a learned potential, harmonic, on a structure that the potential relaxed and DFT didn't predicts that LaCaN2H [R3m] has a ratio of the lowest phonon gap's upper edge to its lower (1 if there is no gap) by a learned potential of 1.73, a zero-point energy by a learned potential of 98.4 meV per atom and a vibrational entropy at 298 K by a learned potential of 106.0 J/(mol K). a learned potential, harmonic, on a structure that the potential relaxed and DFT didn't predicts that calcium metaborate (CaB2O4) [C2/c] has a ratio of the lowest phonon gap's upper edge to its lower (1 if there is no gap) by a learned potential of 1.11, a zero-point energy by a learned potential of 111.4 meV per atom and a vibrational entropy at 298 K by a learned potential of 102.2 J/(mol K). Experiment gives CaB2O4 (Pbcn) a standard entropy of 104.85 J/(mol K) (single crystal, 298 K). PET-MAD, harmonic, on a structure that the potential relaxed and DFT didn't gives PtSi39 [I-4] (element: Pt) a ratio of the lowest phonon gap's upper edge to its lower (1 if there is no gap) by a learned potential of 1, a zero-point energy by a learned potential of 59.5 meV per atom, a vibrational entropy at 298 K by a learned potential of 800 J/(mol K), a mean frequency of Pt's vibrations by a learned potential of 112 cm⁻¹, a mean force constant of Pt by a learned potential of 237 N/m and a root-mean-square displacement of Pt along one axis at 0 K by a learned potential of 0.0328 Å. a learned potential, harmonic, on a structure that the potential relaxed and DFT didn't predicts that SnCs2GeBr6 [P2_1/m] has a ratio of the lowest phonon gap's upper edge to its lower (1 if there is no gap) by a learned potential of 1.07, a zero-point energy by a learned potential of 15.7 meV per atom and a vibrational entropy at 298 K by a learned potential of 530 J/(mol K). PET-OMat, harmonic (on a structure that the potential relaxed and DFT didn't) gives Sc2MnLuNaF12 [P1] a ratio of the lowest phonon gap's upper edge to its lower (1 if there is no gap) by a learned potential of 1, a zero-point energy by a learned potential of 49.1 meV per atom, a vibrational entropy at 298 K by a learned potential of 410 J/(mol K) and a harmonic heat capacity at 298 K by a learned potential of 364 J/(mol K). a learned potential, harmonic, on a structure that the potential relaxed and DFT didn't gives CuTe2 [Pnnm] a ratio of the lowest phonon gap's upper edge to its lower (1 if there is no gap) by a learned potential of 1.1, a zero-point energy by a learned potential of 18.8 meV per atom and a vibrational entropy at 298 K by a learned potential of 137.1 J/(mol K). PET-MAD, harmonic (on a structure that the potential relaxed and DFT didn't) gives cubic BaCl2 [Fm-3m] a ratio of the lowest phonon gap's upper edge to its lower (1 if there is no gap) by a learned potential of 1, a zero-point energy by a learned potential of 22.5 meV per atom, a vibrational entropy at 298 K by a learned potential of 123.0 J/(mol K) and a harmonic heat capacity at 298 K by a learned potential of 72.6 J/(mol K). As measured, BaCl2 (Pnma) has a standard entropy of 30 cal/(mol K) (298 K) and a heat capacity of 75.14 J/(mol K). a learned potential, harmonic, on a structure that the potential relaxed and DFT didn't predicts that BiB3S6 [Cc] has a ratio of the lowest phonon gap's upper edge to its lower (1 if there is no gap) by a learned potential of 1.52, a zero-point energy by a learned potential of 67.8 meV per atom and a vibrational entropy at 298 K by a learned potential of 261 J/(mol K). PET-OMat, harmonic (on a structure that the potential relaxed and DFT didn't) gives HfOsH3 [Cmcm] (element: H) a ratio of the lowest phonon gap's upper edge to its lower (1 if there is no gap) by a learned potential of 3.53, a zero-point energy by a learned potential of 129.5 meV per atom, a vibrational entropy at 298 K by a learned potential of 87.0 J/(mol K), a harmonic heat capacity at 298 K by a learned potential of 65.5 J/(mol K), a mean frequency of H's vibrations by a learned potential of 1081 cm⁻¹ and a root-mean-square displacement of H along one axis at 298 K by a learned potential of 0.142 Å. a learned potential, harmonic, on a structure that the potential relaxed and DFT didn't gives Pt3CaAs [I4mm] (element: Pt) a ratio of the lowest phonon gap's upper edge to its lower (1 if there is no gap) by a learned potential of 1.07, a zero-point energy by a learned potential of 26.7 meV per atom, a vibrational entropy at 298 K by a learned potential of 188.5 J/(mol K), a mean frequency of Pt's vibrations by a learned potential of 111 cm⁻¹ and a root-mean-square displacement of Pt along one axis at 298 K by a learned potential of 0.075 Å. a learned potential, harmonic, on a structure that the potential relaxed and DFT didn't gives Sn3CuRe6As11 [R3m] (element: Sn) a ratio of the lowest phonon gap's upper edge to its lower (1 if there is no gap) by a learned potential of 1.03, a zero-point energy by a learned potential of 32.6 meV per atom, a vibrational entropy at 298 K by a learned potential of 668 J/(mol K), a mean frequency of Sn's vibrations by a learned potential of 153 cm⁻¹ and a root-mean-square displacement of Sn along one axis at 298 K by a learned potential of 0.068 Å. a learned potential, harmonic, on a structure that the potential relaxed and DFT didn't predicts that BaSb2O4 [Pccn] has a ratio of the lowest phonon gap's upper edge to its lower (1 if there is no gap) by a learned potential of 1.03, a zero-point energy by a learned potential of 51.5 meV per atom and a vibrational entropy at 298 K by a learned potential of 192.5 J/(mol K). a learned potential, harmonic, on a structure that the potential relaxed and DFT didn't predicts that BeOsGe [I4mm] (element: Ge) has a ratio of the lowest phonon gap's upper edge to its lower (1 if there is no gap) by a learned potential of 1.32, a zero-point energy by a learned potential of 50.3 meV per atom, a vibrational entropy at 298 K by a learned potential of 70.5 J/(mol K), a mean frequency of Ge's vibrations by a learned potential of 215 cm⁻¹ and a root-mean-square displacement of Ge along one axis at 298 K by a learned potential of 0.056 Å. a learned potential, harmonic, on a structure that the potential relaxed and DFT didn't gives BaTeF6 [Pm] a ratio of the lowest phonon gap's upper edge to its lower (1 if there is no gap) by a learned potential of 1.03, a zero-point energy by a learned potential of 46.7 meV per atom and a vibrational entropy at 298 K by a learned potential of 227.2 J/(mol K). a learned potential, harmonic, on a structure that the potential relaxed and DFT didn't gives Nb6Sn2B [P-62m] (element: Sn) a ratio of the lowest phonon gap's upper edge to its lower (1 if there is no gap) by a learned potential of 1.73, a zero-point energy by a learned potential of 39.3 meV per atom, a vibrational entropy at 298 K by a learned potential of 260.1 J/(mol K), a mean frequency of Sn's vibrations by a learned potential of 151 cm⁻¹ and a root-mean-square displacement of Sn along one axis at 298 K by a learned potential of 0.066 Å. a learned potential, harmonic, on a structure that the potential relaxed and DFT didn't predicts that lithium fluoroborate (LiBF4) [I4_1/a] has a ratio of the lowest phonon gap's upper edge to its lower (1 if there is no gap) by a learned potential of 1.09, a zero-point energy by a learned potential of 85.9 meV per atom and a vibrational entropy at 298 K by a learned potential of 114.0 J/(mol K). a learned potential, harmonic, on a structure that the potential relaxed and DFT didn't predicts that strontium pyroniobate (Sr2Nb2O7) [Ima2] has a ratio of the lowest phonon gap's upper edge to its lower (1 if there is no gap) by a learned potential of 1.13, a zero-point energy by a learned potential of 62.7 meV per atom and a vibrational entropy at 298 K by a learned potential of 239 J/(mol K). Experimentally, Sr2Nb2O7 (Cmc21) has a standard entropy of 238.5 J/(mol K) (298.15 K, relaxation calorimetry). PET-MAD, harmonic (on a structure that the potential relaxed and DFT didn't) gives Ir2YLaH4 [Amm2] (element: H) a ratio of the lowest phonon gap's upper edge to its lower (1 if there is no gap) by a learned potential of 3.87, a zero-point energy by a learned potential of 118.7 meV per atom, a vibrational entropy at 298 K by a learned potential of 176.8 J/(mol K), a harmonic heat capacity at 298 K by a learned potential of 116.0 J/(mol K), a mean frequency of H's vibrations by a learned potential of 1164 cm⁻¹ and a root-mean-square displacement of H along one axis at 298 K by a learned potential of 0.147 Å. a learned potential, harmonic, on a structure that the potential relaxed and DFT didn't gives Mg2ZrBr6 [P3m1] a ratio of the lowest phonon gap's upper edge to its lower (1 if there is no gap) by a learned potential of 1.15, a zero-point energy by a learned potential of 29.4 meV per atom and a vibrational entropy at 298 K by a learned potential of 320.4 J/(mol K). a learned potential, harmonic, on a structure that the potential relaxed and DFT didn't gives MoSi2O9As [Ccc2] a ratio of the lowest phonon gap's upper edge to its lower (1 if there is no gap) by a learned potential of 1.02, a zero-point energy by a learned potential of 92.2 meV per atom and a vibrational entropy at 298 K by a learned potential of 212 J/(mol K). a learned potential, harmonic, on a structure that the potential relaxed and DFT didn't predicts that CdAgPd2 [I4/mmm] has a ratio of the lowest phonon gap's upper edge to its lower (1 if there is no gap) by a learned potential of 1, a zero-point energy by a learned potential of 24.6 meV per atom and a vibrational entropy at 298 K by a learned potential of 155.2 J/(mol K). PET-OMat, harmonic, on a structure that the potential relaxed and DFT didn't predicts that CoLiGe [P4/nmm] has a ratio of the lowest phonon gap's upper edge to its lower (1 if there is no gap) by a learned potential of 1, a zero-point energy by a learned potential of 42.0 meV per atom and a vibrational entropy at 298 K by a learned potential of 79.8 J/(mol K). a learned potential, harmonic, on a structure that the potential relaxed and DFT didn't gives BaNaTeF [P4/nmm] (element: Na) a ratio of the lowest phonon gap's upper edge to its lower (1 if there is no gap) by a learned potential of 1, a zero-point energy by a learned potential of 26.3 meV per atom, a vibrational entropy at 298 K by a learned potential of 153.6 J/(mol K), a mean frequency of Na's vibrations by a learned potential of 171 cm⁻¹ and a root-mean-square displacement of Na along one axis at 298 K by a learned potential of 0.133 Å. PET-MAD, harmonic (on a structure that the potential relaxed and DFT didn't) gives Cd4KAs3 [P4/mmm] (element: K) a ratio of the lowest phonon gap's upper edge to its lower (1 if there is no gap) by a learned potential of 1, a zero-point energy by a learned potential of 18.8 meV per atom, a vibrational entropy at 298 K by a learned potential of 375.2 J/(mol K), a harmonic heat capacity at 298 K by a learned potential of 194.4 J/(mol K), a mean frequency of K's vibrations by a learned potential of 71 cm⁻¹ and a root-mean-square displacement of K along one axis at 298 K by a learned potential of 0.211 Å.